First-principles data

Crystal	Space group	Case	Method	Remark	Result	lab value
rock-salt TaC	Fm-3m	at 12 GPa	r²SCAN	-	electron-phonon coupling constant λ 0.864; electron mean free path λ (300 K) 4.353 nm	TaC (rock salt, Fm-3m) at ambient pressure: electron–phonon coupling constant = 0.65 (powder, by McMillan's formula, specific heat and Tc with McMillan formula)
cubic Laves phase ZrZn2	-	-	GGA-PBEsol	-	electron-phonon coupling constant λ 0.731; electron mean free path λ (300 K) 1.775 nm	-
Ag	Fm-3m	at 15 GPa	GGA-PBEsol	-	electron-phonon coupling constant λ 0.093; electron mean free path λ (300 K) 67.58 nm	Ag (Fm-3m) at ambient pressure: electron–phonon coupling constant = 0.1 (empirical, from tunnelling, Tc and specific heat)
bcc potassium metal	-	-	r²SCAN	-	electron-phonon coupling constant λ 0.099; electron mean free path λ (300 K) 67.78 nm	electron–phonon coupling constant = 0.11 (point-contact (transport-like) lambda, free-electron model, point-contact spectroscopy)
HfTiGe2Si2	F222, no. 22	-	GGA-PBEsol	-	electron-phonon coupling constant λ 0.338; electron mean free path λ (300 K) 10.35 nm	-
rock-salt TiC	Fm-3m	-	GGA-PBEsol	-	electron-phonon coupling constant λ 0.195; electron mean free path λ (300 K) 22.18 nm	-
L12 Pt3Lu	-	-	r²SCAN	-	electron-phonon coupling constant λ 0.328; electron mean free path λ (300 K) 9.999 nm	-
Al-Cu compound AlCu3	Pmmm, no. 47	in the unit cell of NiCu3	GGA-PBEsol	-	electron-phonon coupling constant λ 0.210; electron mean free path λ (300 K) 24.66 nm	-
Mg-Cd compound Mg2Cd	Fm-3m, no. 225	-	r²SCAN	-	electron-phonon coupling constant λ 0.351; electron mean free path λ (300 K) 16.25 nm	-
CsCl-type YZn	-	-	r²SCAN	-	electron-phonon coupling constant λ 0.568; electron mean free path λ (300 K) 3.081 nm	-
AlB2-type zirconium boride	P6/mmm, no. 191	under uniaxial strain of -0.8% in the [11-20] direction	r²SCAN	-	electron-phonon coupling constant λ 0.126; electron mean free path λ (300 K) 48.11 nm	-
orthorhombic osmium diboride	-	+2.4% isotropic strain within the (010) plane	GGA-PBEsol	-	electron-phonon coupling constant λ 0.496; electron mean free path λ (300 K) 6.168 nm	unstrained OsB2 (Pmmn): electron–phonon coupling constant = 0.5 (by McMillan's formula, inverted McMillan formula)
Ba-Sn compound BaSn	Cmcm, no. 63	-	GGA-PBEsol	doubtful	electron-phonon coupling constant λ 0.180; electron mean free path λ (300 K) 8.950 nm	-
Zr3Al	Pm-3m	-	GGA-PBEsol	doubtful	electron-phonon coupling constant λ 0.401	-
rock-salt SnAs	Fm-3m	at 4.5 GPa	GGA-PBEsol	doubtful	electron-phonon coupling constant λ 0.380	SnAs (Fm-3m) at ambient pressure: electron–phonon coupling constant = 0.62 (by McMillan's formula, from transport and heat capacity measurements)
Sr-Li compound SrLi	Pm-3m, no. 221	-	GGA-PBEsol	-	electron-phonon coupling constant λ 0.321; electron mean free path λ (300 K) 10.20 nm	-
γ-zirconium monohydride	-	[001], [100] shear strain component = +0.75%	GGA-PBEsol	-	electron-phonon coupling constant λ 0.379; electron mean free path λ (300 K) 5.172 nm	-
B2 PdCu	-	P = 10 GPa	r²SCAN	-	electron-phonon coupling constant λ 0.093; electron mean free path λ (300 K) 36.58 nm	-
NbMoN2	Pmm2	-	r²SCAN	-	electron-phonon coupling constant λ 0.552; electron mean free path λ (300 K) 5.807 nm	-
β-LiAl	Fd-3m	-	r²SCAN	-	electron-phonon coupling constant λ 0.221; electron mean free path λ (300 K) 15.56 nm	-
Al (aluminium)	Fm-3m, no. 225	-	r²SCAN	-	electron-phonon coupling constant λ 0.375; electron mean free path λ (300 K) 27.10 nm	electron–phonon coupling constant = 0.38 (by McMillan's formula, inverted McMillan formula from Tc and the Debye temperature)
MoTiGe2Si2	F222, no. 22	-	GGA-PBEsol	-	electron-phonon coupling constant λ 0.513; electron mean free path λ (300 K) 5.244 nm	-